Calculated properties

Within r²SCAN+rVV10, Sr6Cu3P5 (space group P42mc) is found to have an electron density of states mass of 0.76 m_e, an effective density of conduction states at 300 K of 1.7e+19 per cm³, a distance to the next conduction band of 0.06 eV, a hole mass of 7.3 m_e, a hole density of states mass of 8.1 m_e and an effective density of valence states at 300 K of 5.8e+20 per cm³. Within r²SCAN+rVV10, SbAsS₃ (space group Pnma) is found to have a formation energy of -0.2 eV/atom. ordered Hf₂AlSi₀.₅Ge₁.₅ (space group Cm) was studied in SOGGA, where its formation energy equals -0.6 eV/atom. Within DFT (r2SCAN), rock-salt TbSe (space group Fm-3m) is found to have a volume of 24 Å³/atom. Experimentally, it has a volume of 23.65 Å³/atom (diffraction). Within r²SCAN+rVV10, C₂₀H₂₄CuN₂O₄ (space group P1̄) is found to have a magnetisation of 0.027 T. TlBi₂ScO₆ (space group R3) was studied in DFT (r2SCAN), where its mean Bader basin volume (Tl) equals 16.0 Å³, its mean Bader basin volume (Bi) equals 19.2 Å³, its mean Bader basin volume (Sc) equals 8.7 Å³ and its mean Bader basin volume (O) equals 13.9 Å³. Within DFT (r2SCAN), the (202̄1) facet of Mo₂N (space group P6₃/mmc) is found to have a surface energy of 2.9 J/m2. SrF₃ (space group Cmcm) was studied in DFT (r2SCAN), where its formation energy equals -3.1 eV/atom. Within r²SCAN+rVV10, Ba₂AuAs (space group Fm3̄m) is found to have a highest phonon frequency of 149 cm-1, a highest longitudinal phonon frequency at gamma of 149 cm-1, a mean phonon frequency of 77 cm-1, a Debye temperature of the mean phonon frequency of 147 K, a widest phonon gap of 0 cm-1 and a zero point energy of 14.3 meV/atom. MnGe (space group P6₃/mmc) was studied in DFT (r2SCAN), where its site moments (Mn) equals 3.31 μB and its site moments (Ge) equals -0.23 μB. Experiment gives MnGe (B20 cubic, P213) an ordered moment of 1.83 μB (for Mn, 10 K, neutron powder diffraction). Within r²SCAN shifted to the HSE06 gap, BaBeUN₃ (space group P2₁/m) is found to have a refractive index at 589 nm (at 31° from c) of 2.40, a refractive index at 589 nm (at 51° from a) of 2.62 and a refractive index at 589 nm (at 20° from b) of 2.64. Hf3MnIr2 (space group P4/mmm) was studied in DFT (r2SCAN), where its interband ε2 (3 eV) equals 18 and its interband ε2 (5 eV) equals 13. Within r²SCAN+U, Ba₂NiTe₃O₁₂ (space group R3̄m) is found to have a nearest neighbours (Te–O) of 1.85 Å, a nearest neighbours (Ni–O) of 2.04 Å and a nearest neighbours (Ba–O) of 2.80 Å. a-Al₀.₅₂Hf₀.₄₈O₁.₇₄ was studied in r²SCAN+rVV10 (remark: a learned potential made the glass), where its harmonic heat capacity (500 K) equals 0.463 J/(g K) and its harmonic heat capacity (600 K) equals 0.483 J/(g K). Within hybrid DFT (HSE06), Cs₂SeCl₄Br₂ (space group I4/mmm) is found to have a calculated band gap of 3.1 eV. Within r²SCAN+rVV10, Ba₂SrBi₂ (space group P3̄m1) is found to have a rms displacement along one axis at 0 K (Ba) of 0.044 Å, a rms displacement along one axis at 0 K (Sr) of 0.054 Å and a rms displacement along one axis at 0 K (Bi) of 0.039 Å. LuBiTeO6 (space group P212121) was studied in DFT (r2SCAN), where its formation energy equals -2.0 eV/atom. A vacant O site (VO) in Li₁₀Zn₂₁Ga₆TeO₃₈ (space group P3) was studied in r²SCAN, against HSE06's band edges, where its defect's acceptor level, above the valence-band top equals 2.46 eV. Within r²SCAN+rVV10, Y₆BiSb₃Se₂ (space group C2/m) is found to have a plasma frequency of 3.79 eV, a rms Fermi velocity of 7.24 ×10⁵ m/s, a resistivity times mean free path of 25.4 ×10⁻¹⁶ Ω m², a lowest plasma frequency of 3.69 eV, a highest plasma frequency of 3.85 eV and a resistivity times mean free path along best axis of 24.2 ×10⁻¹⁶ Ω m². Within DFT-LDA, ordered Al₂Zr₀.₅Ti₀.₅O₅ (space group Amm2) is found to have an electron effective mass of 3.71 m_e. Ba8P5Se (space group I-4) was studied in r²SCAN+rVV10, where its magnetic moment equals 0.1 μB/atom. MnO (space group Cm) (under 8 GPa pressure) was studied in DFT (r2SCAN), where its longest distance from O to its first shell of neighbours equals 2.002 Å and its change in volume equals -6.262 %. AuNpN (space group P4/nmm) was studied in DFT (r2SCAN), where its volume equals 18 Å³/atom. Cu₂₁OTe₁₆ (space group Pm) (wavelength: 633, thickness: 10) was studied in r²SCAN, for the best-conducting or the mean polarisation, where its energy of the lowest plasmon for the best-conducting or the mean polarisation equals 1.94 eV.